Computed values

compound; symmetry; system; theory; result; measured
kieserite-type ZnSeO4·H2O; -; calculated at 300 K; r2SCAN; cubic anharmonic force as a percentage of the harmonic force at classical thermal displacements 18; -
Co2Ni3Ir; No. 65; -; r2SCAN; "first-neighbor distance r(Co–Co) 2.44 angstrom; first-neighbor distance r(Ni–Ni) 2.45 angstrom; shortest Co–Ir bond length 2.52 angstrom"; -
epsilon-Cu3Sn; No. 59; shear strain of +3% between the [010] and [100] directions; LDA; computed band-gap energy 0.00 eV; unstrained Cu3Sn (Cmcm): band gap = 0 eV (metallic, no gap)
Ba2InTiSe5; No. 36; -; r²SCAN+rVV10; "average Bader volume of Ba 26.6 Å^3; average Bader volume of In 19.7 Å^3; average Bader volume of Ti 11.9 Å^3; average Bader volume of Se 33.7 Å^3"; -